First-principles data

At the PBE+rVV10L level, Ga4Se3S (P3m1) shows a calculated band gap of 0.9 eV.
According to r2SCAN+U, MnO<sub>5</sub>V<sub>2</sub> (#9) has a mass per unit volume of 4.68 g/cm³ and an energy above the convex hull of competing phases of 38 meV atom⁻¹.
According to r²SCAN, Na2Be(CO3)2 (C2) has a V/N of 12 Å3/atom.
In experiments on LaAlO3 (R-3c) at ambient pressure, the volume is 11.05 Å³/atom (diffraction). According to SCAN, rhombohedral perovskite LAO (pressure: 12 GPa) has a V/N of 10 Å3/atom.